Simulation summary

At the Boltzmann equation in r2SCAN+rVV10 level, In4S3 (Pnnm) (temperature: 300) shows an average κ_L at 300 K (BTE, r2SCAN) of 0.84 W m⁻¹ K⁻¹, an average frequency-normalised phonon linewidth at 300 K (Boltzmann transport, r2SCAN) of 4.29 % and a wave-like tunneling fraction of the lattice thermal conductivity at 300 K from the Boltzmann transport equation with r2SCAN of 18.32 %.
According to r2SCAN+U and HSE06, Gd5V2O12 (C2) (remark: signs depend on the cell's orientation) has a d14 of 0.9 pC/N, a d16 of -1.1 pC/N, a d21 of -1.4 pC/N, a d22 of 4.9 pC/N, a d23 of 0.7 pC/N and a d25 of -1.5 pC/N.
At the LAK level, cubic nickel disulfide shows a K_0 of 79 GPa. When it is measured, the bulk modulus is 109 GPa (vaesite, linear P-V fit to 4 GPa, static compression).
According to r2SCAN+rVV10, Ca2IBr3 (P-3m1, #164) has an electron density-of-states effective mass of 1.0 mₑ, a conduction-band effective DOS at 300 K of 2.6e+19 cm⁻³, a gap to the next-higher conduction band of 0.10 eV, an effective mass (holes) of 1.3 mₑ, a m_h* (DOS) of 1.8 mₑ and a valence band effective density of states N_v at 300 K of 6e+19 cm⁻³.
According to r2SCAN, C14 HoMg2 has an interband ε_2 at 3 eV of 9.9 and an interband ε_2 at 5 eV of 5.2.
At the r2SCAN+rVV10 level, C15H11ClO4 (P21) shows an electron density-of-states effective mass of 7.4 mₑ, a conduction-band effective DOS at 300 K of 5e+20 cm⁻³, a gap to the next-higher conduction band of 0.00 eV, an effective mass (holes) of 7.5 mₑ, a m_h* (DOS) of 9.6 mₑ and a valence band effective density of states N_v at 300 K of 7.5e+20 cm⁻³.
According to r2SCAN, In2Ga3N5 (P4_2/mmc, #131) has a calculated smallest direct gap of 0.09 eV. In the lab, In2Ga3N5 (alloy, P63mc) shows a band gap of 2.05 eV (film, optical transmission).
At the r2SCAN level, CaBiVO5 (P-1, #2) shows an elastic constant C11 of 112 GPa, an elastic constant C12 of 21.0 GPa, an elastic constant C13 of 37.4 GPa, an elastic constant C22 of 99.6 GPa, an elastic constant C23 of 29.6 GPa and an elastic constant C33 of 105 GPa.